Experimental results

| compound | cell volume V, experimental |
|---|---|
| HfC (Fm-3m, 8 atoms per cell) | 99.7 Å³, or 12.46 Å³ per atom |
| Sc2H6Se3O12 (R3c, hexagonal axes, Z = 6, diffraction) | 1675 Å³, or 12.14 Å³ per atom |
| Ni3B (Pnma, Z = 4, 293 K, diffraction) | 151.8 Å³, or 9.48 Å³ per atom |
| LiUF5 (I41/a, 112 atoms per cell, diffraction) | 1450 Å³, or 12.95 Å³ per atom |